DFT results

LiAlC (Pnma, #62), pH: 7 by a Pourbaix diagram (r2SCAN, with tabulated energies of ions and oxides) => Pourbaix decomposition energy at pH 7 and 1.23 V 5.38 eV atom⁻¹, atomic fraction lost to dissolution or gas evolution at pH 7 and 1.23 V (excluding O and H) 67 %